La3Pd6Sn5 in Pmmn / r²SCAN / formation energy: -0.85 eV/atom
ScIrCuSi2 in I-4m2 / r²SCAN / electrons per atom (filled shells, Sc 3d): 1.9 / band centre from the Fermi level (filled shells, Sc 3d): -2.19 eV / electrons per atom (filled shells, Ir 5d): 8.2 / band centre from the Fermi level (filled shells, Ir 5d): -3.58 eV / electrons per atom (filled shells, Cu 3d): 9.7 / band centre from the Fermi level (filled shells, Cu 3d): -3.93 eV
Ni3Bi2 in P-3m1 / r2SCAN+rVV10 / states at Fermi level with spin-orbit coupling: 0.89 per eV per atom
Rb2(H6TeO6)(SO4) in P2_1/c / r2SCAN + spin-orbit coupling / valence spin splitting: 0.00 meV / valence spin splitting coefficient α: 0.00 eV Å / conduction spin splitting: 0.00 meV / conduction spin splitting coefficient α: 0.00 eV Å
MgCdBe2S4 in P3m1 / GGA-PBEsol / static dielectric constant: 8.4
C14H16CuN8O10 in P-1 / r2SCAN+rVV10 / other spins edge below the valence band top: 0.19 eV / other spins edge above the conduction band bottom: 0.73 eV
BaSr2F6 in I4/mmm, sulfur-on-fluorine substitution, site 4d at 0 0.5 0.25 / r2SCAN with HSE06 band edges (remark: further charges may be stable) / transition level above valence band (+3/+2): 2.07 eV / transition level below conduction band (+3/+2): 6.59 eV / transition level above valence band (+2/+1): 2.37 eV / transition level below conduction band (+2/+1): 6.30 eV / transition level above valence band (+1/0): 3.59 eV / transition level below conduction band (+1/0): 5.07 eV
MnSc2S4 in Fd-3m / r2SCAN shifted to the HSE06 gap / direct absorption at 589 nm: 0.00 per μm / efficiency of an ideal solar cell 0.5 μm thick by direct absorption: 8.5 %
Pa5Zr in C2/m / r²SCAN / resistivity times mean free path along worst axis: 11.3 ×10⁻¹⁶ Ω m²
melt-quenched amorphous Si73H27 (mass density 1.958 g cm⁻³) / r2SCAN+rVV10 (remark: a learned potential made the glass; this method failed its lab check; its conductivities tend to be low) / Allen-Feldman thermal conductivity (600 K): 0.556 W/(m K)
melt-quenched amorphous (SnO2)0.603(Ga2O3)0.141(In2O3)0.141(WO3)0.115 / r2SCAN+rVV10 (remark: a learned potential made the glass) / mean Born charge (Ga): 3.14 e / mean Born charge (In): 3.44 e / mean Born charge (O): -2.08 e / mean Born charge (Sn): 4.12 e / mean Born charge (W): 5.60 e
Tl6SI4 in P4/mnc / r2SCANh / formation energy: -0.71 eV/atom [lab value: formation enthalpy -595.1 kJ/mol (298 K, EMF)]
SrPbCu2O2S2 in P3m1 / mBEEF (remark: doubtful: it includes the strain energy of another functional's geometry) / formation energy: -1.06 eV/atom
TiS3 in Cmcm, +0.75% biaxial strain in the (010) plane / r2SCAN+D3(BJ) / volume: 18.9 Å³/atom [lab value: unstrained TiS3 (P21/m): volume 18.12 Å³/atom (293 K, diffraction)]
SrFeSbO5 in C2/c / r2SCAN+U / mean phonon frequency (Sr): 133 cm-1 / mean phonon frequency (Fe): 283 cm-1 / mean phonon frequency (Sb): 241 cm-1 / mean phonon frequency (O): 438 cm-1
ThNi2(10-10)/Ca3SnO(110) / r2SCAN+rVV10 (remark: this method failed a lab check: work of separation) / work of separation: 1.99 J/m²
Be2Si2As3P in C2, Nb on Si's site, in the growth that favours it most / r2SCAN with HSE06 band edges / formation energy with Fermi level at valence band top (charge +1): 2.08 eV / formation energy with Fermi level at valence band top (charge 0): 2.56 eV / formation energy with Fermi level at valence band top (charge -1): 3.80 eV / formation energy with Fermi level at valence band top (charge -2): 6.20 eV
Im-3m V(100) on I4/mmm Sr2TiO4(001), fit 2 / r2SCAN+rVV10 (remark: this method failed a lab check: work of separation) / work of separation: 1.44 J/m²
Ti8CoNi3 in P4/mmm / r²SCAN / electrons per atom (filled shells, Ti 3d): 3.0 / band centre from the Fermi level (filled shells, Ti 3d): -1.57 eV / electrons per atom (filled shells, Co 3d): 7.8 / band centre from the Fermi level (filled shells, Co 3d): -2.39 eV / electrons per atom (filled shells, Ni 3d): 8.8 / band centre from the Fermi level (filled shells, Ni 3d): -2.50 eV
Sr2RuO5 in Pnma / r²SCAN / formation energy: -2.16 eV/atom
(111)-oriented W8O25 surface in P-4 / r²SCAN / surface energy: 0.68 J/m2
Co2NiIrAl4 in R-3m / r²SCAN (remark: metallic, and in good metals electrons carry most of the heat) / bulk over shear modulus: 1.65 / longitudinal sound speed: 6.40 km/s / transverse sound speed: 3.70 km/s / mean sound speed: 4.11 km/s / Debye temperature: 531 K / minimum lattice thermal conductivity: 1.4 W/(m K)
Ni3Co4 in I4/mmm / MEAM (force field) / volume: 11.1 Å³/atom
ScPdAgZn in Imm2 / HSE / density of states within about 0.4 eV of the Fermi level: 0.443 states/eV per atom